| Formula | Space group | Case | experimental value | Functional | Remark | Result |
|---|---|---|---|---|---|---|
| FeCo7 | Cmmm | - | - | DFT (r2SCAN) | - | site moments (Fe) 2.95 μB |
| Mg2TaVO6 | P21/m | - | - | r2SCAN+U | - | field gradient Vzz (Ta) 30.1 ×10²¹ V/m²; field gradient's asymmetry (Ta) 0.28; quadrupole coupling size (Ta) 2308 MHz; highest NQR line (Ta) 491 MHz; field gradient Vzz (V) -8.31 ×10²¹ V/m²; field gradient's asymmetry (V) 0.17 |
| CsRb2TlNd4Te8 | C2/m | temperature: 300 | - | r2SCAN+rVV10 | - | lattice thermal conductivity in its best direction at 300 K by the Boltzmann equation in r2SCAN 0.76 W/(m K); mean lattice thermal conductivity with one isotope of each element at 300 K by the Boltzmann equation in r2SCAN 0.68 W/(m K); share of the heat-carrying phonons' scattering that is by four-phonon collisions in r2SCAN with dispersion forces at 300 K 21 %; free path beyond which half of the heat is carried at 300 K by the Boltzmann equation in r2SCAN 3.4 nm; lattice thermal conductivity along a at 300 K by the Boltzmann equation in r2SCAN 0.76 W/(m K); lattice thermal conductivity along b at 300 K by the Boltzmann equation in r2SCAN 0.70 W/(m K) |
| tetragonal Y2BiO2(101)/orthorhombic ZrSi2(001) | - | - | - | r2SCAN+rVV10 | - | work of separation 1.25 J/m²; shortest distance across 1.80 Å; contact potential -2.41 eV |
| Ag2CdSnSeS3 | Cm | Al atom occupying a Sn lattice site (Al_{Sn}) | - | hybrid DFT (HSE06) | - | transition level above valence band (0/-1) 0.06 eV; transition level below conduction band (0/-1) 1.06 eV |
| BaSrZnTe3 | Pnma | - | - | r2SCAN+rVV10 | - | quadrupole coupling size (Sr) 19.2 MHz; highest NQR line (Sr) 3.14 MHz; field gradient Vzz (Zn) -2.84 ×10²¹ V/m²; field gradient's asymmetry (Zn) 0.15; quadrupole coupling size (Zn) 8.37 MHz; highest NQR line (Zn) 2.50 MHz |
| Mn2IrIn | F-43m | - | - | SevenNet-l3i5 (machine-learned potential) | - | longitudinal speed of sound in a polycrystal 4.024 km/s; transverse speed of sound in a polycrystal 1.831 km/s; elastic Debye temperature 248.0 K |
| AuCuF6 | R-3 | - | - | SevenNet-l3i5 (machine-learned potential) | - | bulk modulus 24 GPa |
| cubic BP | - | - | highest zone-centre phonon = 794 cm⁻¹ (zinc blende, 300 K, Raman scattering) | optB88-vdW | without LO-TO splitting | highest zone-center phonon frequency 795 cm-1 |
| cubic Nb3Au(100)/hexagonal Ti2AlC(0001) | - | - | - | r2SCAN+rVV10 | - | work of separation 4.62 J/m²; shortest distance across 2.72 Å; contact potential -0.23 eV |
| Mn6CoPt | P4/mmm | - | - | DFT (r2SCAN) | - | nearest neighbours (Mn–Co) 2.58 Å; nearest neighbours (Mn–Mn) 2.58 Å; nearest neighbours (Mn–Pt) 2.70 Å |
| P41212 Ti5Si4(100) on P63/mmc InGaO3(10-10) | - | - | - | r2SCAN+rVV10 | - | shortest distance across 1.88 Å; interface dipole -0.40 eV |
| Rb2Li14Pb3O14 | Immm | - | - | DFT (r2SCAN) | - | vibrational free energy (50 K) 67 meV/atom; vibrational free energy (100 K) 66 meV/atom; vibrational free energy (200 K) 57 meV/atom; vibrational free energy (298 K) 41 meV/atom; vibrational free energy (600 K) -42 meV/atom; vibrational free energy (1000 K) -209 meV/atom |
| W5Mo | Cmmm | - | - | DFT (r2SCAN) | - | resistivity times mean free path along worst axis 9.75 ×10⁻¹⁶ Ω m² |
| YMgPd4Al2 | R-3m | - | - | DFT (r2SCAN) | - | states at the Fermi level per eV per atom of its element (Y 4d) 0.82; states at the Fermi level per eV per atom of its element (Pd 4d) 0.18; states at the Fermi level per eV per atom of its element (Al 3p) 0.48 |
| argyrodite-type Ag7TaS6 | Pc | self-trapped hole (STH) | - | DFT (r2SCAN) | no self-trapped carrier was found | trapping energy 0.00 eV |
| Fr2Cs3HBr4 | Cm | - | - | DD-RSH-CAM+SOC | - | theoretical band gap 5.54 eV |
| ordered Cs0.75Na0.25Si | Cmcm | - | - | DFT (r2SCAN) | - | energy above hull 10 meV/atom; cohesive energy 2.87 eV/atom; density 3.16 g/cm³ |
| Ag2SO4 | Fd-3m | - | - | DFT (r2SCAN) | - | theoretical least direct gap 1.57 eV |
| monoclinic BaO2H2(001)/hexagonal SrAgP(0001) | - | - | - | r2SCAN+rVV10 | - | work of separation 1.25 J/m²; shortest distance across 2.47 Å; interface dipole -0.55 eV |
| Zn(NO2)F3 | P63/m | (11-20) surface | - | r2SCAN+rVV10 | perhaps lowered by a distortion | surface energy 0.33 J/m2 |
| Nd2NCl3 | Pbcn | - | - | hybrid DFT (HSE06) | - | electronic permittivity 3.88; refractive index 1.97; birefringence 0.103; reflectance below the gap 0.107; electronic polarisability 17.0 Å³ per formula unit |
| Na2ZnGeTe4 | I-4 | in the Na2ZnSnTe4 lattice | - | DFT (r2SCAN) | - | hole mass (harmonic mean over directions) 0.441 m_e |
| V9ON8 | P-6m2 | spin-orbit: if heavy | - | DFT (r2SCAN) | - | phonon-limited resistivity at 300 K along the best direction in r2SCAN, with any correction for spin-orbit coupling 12.66 μΩ cm; ratio of the highest to the lowest resistivity by direction in r2SCAN, with any correction for spin-orbit coupling 1.36; phonon-limited resistivity at 77 K by Ziman's formula in r2SCAN, with any correction for spin-orbit coupling 0.49 μΩ cm; rise of the phonon-limited resistivity with temperature at 300 K 0.497 % per K; Drude lifetime of the electrons at 300 K in r2SCAN, with any correction for spin-orbit coupling 77.8 fs; plasma energy in r2SCAN, with any correction for spin-orbit coupling 2.02 eV |